When RbCuSe [Pmma] is calculated with DFT-HSE06, the theoretical smallest direct gap is 2.43 eV.

We ran DFT-PBEsol on L12 YPd3 (remark: without LO-TO splitting) and found that its highest-frequency Γ mode without LO–TO splitting is 192 cm⁻¹.

When B2 RuGa [Pm-3m] is calculated with DFT-PBE, the volume is 14 Å^3/atom. In the lab, it shows a volume of 13.64 Å³/atom (diffraction).

When fcc calcium is calculated with DFT-r2SCAN, the room-temperature resistivity is 6 μΩ cm. In the lab, it shows a resistivity of 3.42 μΩ cm (under normal conditions).

We ran diffusion Monte Carlo on cohesion (with LDA's fixed nodes, against r2SCAN+rVV10) on monoclinic zirconium dioxide and found that its cohesive energy correction ΔE_coh from diffusion quantum Monte Carlo is 0.02 eV/atom.

We ran PET-MAD-S 1.6 (machine-learned potential) on hcp lutetium and found that its lowest zone-center optical phonon frequency (negative if imaginary) is 51.11 cm⁻¹.

When Bi2CdS4 [C2/m] is calculated with DD-RSH-CAM with spin-orbit coupling, the theoretical band gap is 1.6 eV.

When Y3C2 [P-3m1] is calculated with r2SCAN+rVV10, the D_calc is 4.60 g/cc, the energy relative to the most stable decomposition products is 13 meV atom⁻¹, the cohesive energy is 6.12 eV/atom and the N(E_F) is 0.35 per eV per atom.